crystal  symmetry  case  theory  result  observed
K₂FeVBr₆  P2₁/c  -  r2SCAN+U  theoretical minimum direct band gap 2.45 eV  -
Tl₂GdO₂Cl  P3̄m1  -  r2SCAN+rVV10  average volume per atom 20.2 Å3/atom  -
Ni₂Se  R3̄m  -  r2SCAN+rVV10  calculated density 7.20 g/cm3; signed distance to the hull of all other phases (positive above) 145 meV per atom; atomisation energy per atom 4.27 eV/atom; total density of states (TDOS) at E_F 0.84 per eV per atom  -
GaAlN₂  P4/mmm  under uniaxial strain of -2% in the [001] direction  PET-OMat-S (machine-learned potential)  min. optical phonon freq. at Γ (imag. as negative) 211.8 1/cm; directionally averaged lattice thermal conductivity κ_L at 300 K 19.76 W m⁻¹ K⁻¹; basal-plane (⊥ c) lattice thermal conductivity at T = 300 K 21.68 W m⁻¹ K⁻¹; c-axis lattice thermal conductivity at 300 K 15.92 W m⁻¹ K⁻¹; isotopically pure lattice thermal conductivity κ_pure at 300 K, averaged over x, y and z 19.89 W m⁻¹ K⁻¹  -
Cu5In6  P4/mmm  -  DFT-PBE  formation enthalpy 0.10 eV/atom  -
Li₂₅Lu₆Ir₅  P4/mmm  wavelength: 633, thickness: 10  DFT-r2SCAN  lowest plasma energy ħω_p over all polarisations 2.35 eV; ratio of the second-largest to the largest principal plasma energy 1; 633 nm reflectivity 74 %; −Re(ε)/Im(ε) at a wavelength of 633 nm 1.79; CIELAB lightness 85; CIELAB red–green component 0.00  -
B₂NAs  P4̄m2  (100)-plane biaxial strain: -1%  DFT-PBEsol  average volume per atom 9.3 Å3/atom  -
Cs₂HfSe₂S  Cmcm  -  r2SCAN+rVV10  average volume per atom 35.6 Å3/atom  -
HfRuTi₂N₄  P4mm  lattice fixed to that of HfZrTi₂N₄  DFT-r2SCAN  theoretical energy gap 0.00 eV  -
LiPd₂Sb  Fm3̄m  element: Sb  PBEsol, harmonic  one-dimensional root mean square displacement of antimony atoms at 298 K (PBEsol) 0.101 Å  -
rocksalt CaTe  Fm3̄m  (001)-plane biaxial strain: +2%  DFT-PBEsol  bulk modulus B_0 35 GPa  unstrained CaTe (rocksalt, Fm-3m): bulk modulus 41.8 GPa
La₃Ni₄Ge₄  Immm  -  DFT-r2SCAN  calculated density 7.36 g/cm3; signed distance to the hull of all other phases (positive above) -3 meV per atom; atomisation energy per atom 4.91 eV/atom; total density of states (TDOS) at E_F 0.76 per eV per atom  -
KAuTe  P63/mmc  -  rev-vdW-DF2  calculated density 6.50 g/cm3; signed distance to the hull of all other phases (positive above) -57 meV per atom; total density of states (TDOS) at E_F 0.03 per eV per atom  -
InAlTe₂  R3m  -  DFT-r2SCAN  electron band mass 0.29 m_0  -
AlPS4  I222  -  DFT-HSE06  theoretical minimum direct band gap 3.77 eV  -
MoRuSi  F4̄3m  -  DFT (LDA)  min. optical phonon freq. at Γ (imag. as negative) 235.3 1/cm  -
K2S2  P-62m  -  r2SCAN+rVV10  average volume per atom 29.8 Å3/atom  -
Li3Mn4O7  R3  -  r2SCAN+U  largest local moment 4.12 μB; saturation magnetisation μ_0M_s 1.53 T; magnetic energy difference ΔE = E_other − E_FM (lowest-energy other order) 12 meV per magnetic atom  -
Sr(N₃)₂  P2₁/m  -  DFT-r2SCAN  net spin moment 0.00 μB per atom  -
3R-MoS2  R3m  sheet, 2 layers  PBE+D3(BJ)  energy of cleavage 0.55 J/m²  -
HfWSi  P6̄2m  -  r2SCAN with spin-orbit coupling  r2SCAN average energy separation of spin-split bands at the Fermi level 91 meV  -
YFe₂H₃  R3̄m  -  DFT-r2SCAN  formation enthalpy -0.22 eV/atom  -
δ-TiH₂  -  (001)-plane biaxial strain: +1%  DFT-r2SCAN  theoretical energy gap 0.00 eV  unstrained TiH2 (Fm-3m): band gap 0 eV (metallic, no gap)
LaFeN₂  P3₁21  -  r2SCAN linear response, mean field  linear-response MFA antiferromagnetic transition temperature T_N 2393 K  -